First-principles data

SrPdTe (P$\bar{6}$m2, No. 187); r2SCAN+rVV10; B$_0$: 62 GPa
CoRh3As4 (Pm); PET-OMat-S (machine-learned potential); B$_0$: 153 GPa
VFe$_4$AlSi$_2$ (R$\bar{3}$m, No. 166); SevenNet-l3i5 (machine-learned potential); B$_0$: 284 GPa
RhAg6 (I4/mmm); PET-OMat-S (machine-learned potential); B$_0$: 101 GPa
KTb2CuSe4 (Cmcm); r²SCAN; B$_0$: 49 GPa
AgAl11O17 (Ama2); r²SCAN; B$_0$: 164 GPa
Rb$_2$PrInCl$_6$ (P2$_1$/c, No. 14); r2SCAN+rVV10; B$_0$: 17 GPa
Mg$_{14}$ZnAl (Amm2, No. 38); r²SCAN; B$_0$: 42 GPa
SrAgGa$_2$Ge (Imm2, No. 44); r²SCAN; B$_0$: 61 GPa
Ca2MgGaN (P4/mmm); r²SCAN; B$_0$: 61 GPa
La3RhCu2In3 (P-62m); r²SCAN; B$_0$: 69 GPa
CaCu4Au (F-43m); r²SCAN; B$_0$: 109 GPa
WCoB (Pnma); r2SCAN+rVV10; B$_0$: 363 GPa
PtO$_2$ (R$\bar{3}$m, No. 166); r2SCAN+rVV10; B$_0$: 95 GPa [lab value: PtO2 (Pa-3): bulk modulus = 314 GPa]
cubic Cs$_2$AgBiBr$_6$; BEEF-vdW; B$_0$: 18 GPa [lab value: bulk modulus = 27.3 GPa]
Ta$_2$AgAl (I4/mmm, No. 139); SevenNet-l3i5 (machine-learned potential); B$_0$: 177 GPa
Ca$_2$TeH$_2$ (I4/mmm, No. 139); PET-MAD-S 1.6 (machine-learned potential); B$_0$: 42 GPa
LaFeC (Fmmm, No. 69); r2SCAN+rVV10; B$_0$: 72 GPa
SnZnSeTe (Pm, No. 6); HSE06; B$_0$: 18 GPa
YTiC (P4/nmm, No. 129); GGA-PBEsol; B$_0$: 112 GPa
LiPd$_3$H$_4$ (Pbam, No. 55); r²SCAN; B$_0$: 102 GPa
LaCoGe$_2$ (Cmcm, No. 63); r²SCAN; B$_0$: 93 GPa
EuMn$_2$As$_2$ (P$\bar{3}$m1, No. 164); r²SCAN; B$_0$: 57 GPa
VPd$_5$As (P4/mmm, No. 123); r²SCAN; B$_0$: 168 GPa
Sc$_5$Zr$_4$ (I4/mmm, No. 139); r²SCAN; B$_0$: 64 GPa
Ti$_3$Tc$_2$Ru (Cmmm, No. 65); r²SCAN; B$_0$: 220 GPa
Co$_3$PtAl$_4$ (R3, No. 146); PET-OMat-S (machine-learned potential); B$_0$: 162 GPa
Sr5SnSi2 (I4/mcm); r²SCAN; B$_0$: 33 GPa
ScNb$_4$Ru$_5$ (P4/mmm, No. 123); r²SCAN; B$_0$: 219 GPa
Y$_8$CSe$_3$S$_4$ (R$\bar{3}$m, No. 166); r²SCAN; B$_0$: 91 GPa
LaAu$_5$ (P6/mmm, No. 191), on the lattice of PuAu5; r²SCAN; B$_0$: 130 GPa
BaHI (P4/nmm, No. 129); r2SCAN+rVV10; B$_0$: 30 GPa